compound & space group & system & theory & remark & result & experiment \\
\hline
NdOCl & P4/nmm & O on the Cl site, growth conditions most conducive to defect formation & r2SCAN with HSE06 band edges & - & E$_f$(q = +1, E$_F$ = E$_{VBM}$) -0.03 eV; E$_f$(q = 0, E$_F$ = E$_{VBM}$) 1.79 eV; E$_f$(q = -1, E$_F$ = E$_{VBM}$) 4.23 eV & - \\
cubic HfO$_2$ (111) grown on tetragonal Ba$_2$ZrO$_4$ (001) & - & - & r2SCAN+rVV10 with HSE06 band edges & - & valence band offset ΔE$_v$ (positive if lower in Ba$_2$ZrO$_4$) -0.617 eV; conduction band offset ΔE$_c$ (positive if lower in Ba$_2$ZrO$_4$) 0.205 eV & - \\
MnPrO$_3$ & Pnma & - & HSE06 & 4f levels left out & calculated direct band gap 1.35 eV & band gap = 1.0 eV (perovskite, 30 K, pump-probe reflectance action spectrum) \\
AlLi$_3$N$_2$ & Ia$\bar{3}$ & substitutional Fe impurity at the Li site & r2SCAN with HSE06 band edges & - & no-phonon line energy for electron trapping by the defect in charge state +2 2.70 eV; Franck–Condon relaxation energy on electron trapping by the +2 charge state 0.77 eV; ⟨ħω⟩ (e⁻ capture, initial q = +2) 75 meV; lower-bound estimate of the Huang–Rhys parameter S for electron trapping in charge state +2 10.3; classical electron capture barrier ΔE$_b$ (initial charge +2) 1.20 eV; peak emission energy E$_{em}$ for electron capture at charge +2 (if radiative) 1.92 eV & - \\